Computed values

Q: What does DFT (LDA) give for SrCuGe (P-6m2, hexagonal)?
A: The volume per atom is 21.8 Å³ per atom.

Q: What does r2SCAN+U give for SrCu2(BO3)2 (I4/mcm)?
A: The volume per atom is 12.3 Å³ per atom.
When it is measured, the volume is 12.25 Å³/atom (diffraction).

Q: What does DFT-r2SCAN give for ScB12C2 (Imma, orthorhombic)?
A: The volume per atom is 7.3 Å³ per atom.

Task: estimate the DFT (LDA) result for cubic calcium metagermanate perovskite.
Answer: volume per atom 10.1 Å³ per atom
Measurements on CaGeO3 (Pnma) find a volume of 10.32 Å³/atom (diffraction).